At the PBEsol+DMFT at 600 K, paramagnetic level, cubic perovskite MnO$_{3}$Sr shows a largest DMFT instantaneous local moment m$_{inst}$ along the spin quantisation axis of 3.12 μ_B, a largest long-lived local moment along one axis in paramagnetic DMFT of 2.9 μ_B and an E$_{g}$ (DMFT, paramagnetic) of 1.4 eV. Experiment gives MnO3Sr (4H hexagonal perovskite, P63/mmc) a band gap of 2.5 eV (film, UV-Vis transmission).